DFT results

We ran r²SCAN on Co9Ta2La (No. 166) and found that its magnetic moment per atom is 0.00 μB per atom.
We ran HSE06 on MgLa2SiO6 (No. 148) and found that its magnetic moment per atom is 0.00 μB per atom.
We ran r²SCAN on AgCuZnAlSe4 (I-4) and found that its magnetic moment per atom is 0.00 μB per atom.
When VO3H (No. 2) is calculated with r2SCAN+U+rVV10, the magnetic moment per atom is 0.00 μB per atom.
When orthorhombic Mo2C is calculated with r²SCAN, the magnetic moment per atom is 0.00 μB per atom.
We ran r²SCAN on Pt3NbLa2Si4 (No. 115) and found that its magnetic moment per atom is 0.00 μB per atom.
When TaAu4SrBa8O16 (No. 1) is calculated with r²SCAN (remark: the magnetic order is undecided), the magnetic moment per atom is 0.03 μB per atom.
We ran r²SCAN on InCo13La6 (No. 140) and found that its magnetic moment per atom is 1.03 μB per atom.
We ran r²SCAN on CuPd9Cr2 (No. 123) and found that its magnetic moment per atom is 0.00 μB per atom.
In experiments on V2CoO6 (C2/m), the saturation moment per atom is 0.5 μB (powder, in a saturating field, 2 K, SQUID-VSM). When brannerite-type V2CoO6 is calculated with r2SCAN+U, the magnetic moment per atom is 0.00 μB per atom.
We ran LDA on PtVSe3Te (No. 12) and found that its magnetic moment per atom is 0.21 μB per atom.
We ran r²SCAN on Mg2TiO4 (P4322) and found that its magnetic moment per atom is 0.00 μB per atom.